Ca(N₃)Cl (P2₁/m, #11)
functional: HSE06
calculated least direct gap: 5.58 eV

Be₄BP (I4₁/amd, #141)
functional: r2SCAN+rVV10
formation energy: -0.14 eV/atom

AgCl (R3m)
functional: r2SCAN
calculated band gap: 0.42 eV
expt.: AgCl (Fm-3m): band gap 3.2 eV (298 K)

ordered AlP₀.₂₅As₀.₇₅ (Pmm2, #25), +2.25% isotropic strain within the (001) plane
functional: RPBE
calculated smallest direct gap: 1.403 eV

GdAgHg₆ (Fm3̄m, #225)
functional: a learned potential, on a structure that the potential relaxed and DFT didn't
volume by a learned potential, on a structure that it relaxed and DFT didn't: 22.13 Å³ per atom
formation energy by a learned potential, on a structure that it relaxed and DFT didn't: -0.158 eV per atom
energy above rivals by a learned potential, on a structure that it relaxed and DFT didn't: 91 meV per atom

AuCu3-type YIn₃, (001) biaxial strain, ε_∥ = +1.5%, ε_⊥ = 0
functional: PBEsol
density of states within about 0.2 eV of the Fermi level: 0.446 states/eV per atom
mean Fermi velocity: 7.329 10⁵ m/s
Drude plasma energy (mean over directions): 6.314 eV
Drude plasma energy (in the basal plane): 6.174 eV
Drude plasma energy (along c): 6.586 eV
resistivity times mean free path, ρλ (mean over directions): 11.28 10⁻¹⁶ Ω m²

lithium tetrafluoroaluminate (LiAlF₄) (Cmc2₁, #36)
functional: r2SCAN, of the electrons alone, at long wavelengths
refractive index: 1.367
birefringence: 0.008

Ti₃Nb₃Ni₄Si₆ (Cm, #8), spin-unpolarized
functional: r2SCAN
calculated band gap: 0.00 eV

ordered InTe₀.₅Se₀.₅ (P6₃mc, #186)
functional: HSE06
formation energy: -0.53 eV/atom

ordered Mg₀.₄Zn₀.₆S (Cm, #8), V_S (q = 0) defect (site 1 of 5), 30-atom supercell
functional: TPSS
calculated widest gap near the Fermi level: 1.953 eV
calculated gap between filled and empty levels: 1.953 eV

lithium hexafluoroarsenate (LiAsF₆) (R3̄, #148)
functional: PET-OMAD-S (machine-learned potential)
remark: without LO-TO splitting
highest zone-center phonon frequency: 665 cm-1
expt.: highest zone-centre phonon 712 cm⁻¹ (powder, infrared absorption)

Sr₄In₂N (I4₁/amd, #141)
functional: r2SCAN+rVV10, for the best-conducting or the mean polarisation
remark: above a zero of ε1 at 0.60 eV that is too damped to count
energy of the lowest plasmon for the best-conducting or the mean polarisation: 7.02 eV

TiPdSn (F4̄3m, #216), fixed HfPdSn cell
functional: PBEsol
mean distance to the nearest neighbour: 2.718 Å
mean distance from the Ti site to its 4 nearest neighbours: 2.718 Å

Mn₃Ni₂Si (Fd3̄m, #227)
functional: r2SCAN
density: 6.77 g/cm³
energy above competing phases: -43 meV/atom
cohesive energy: 4.35 eV/atom
states at Fermi level: 0.53 per eV per atom

Hf₂TiC₃ (P3̄m1, #164)
functional: PET-OMAD-S (machine-learned potential)
lowest optical phonon at the zone centre (negative if imaginary): 115.5 cm⁻¹

Cs₅Pb₃F₁₅ (R3m, #160), start: HSE06
functional: GW (G₀W₀@HSE06)
calculated band gap: 4.74 eV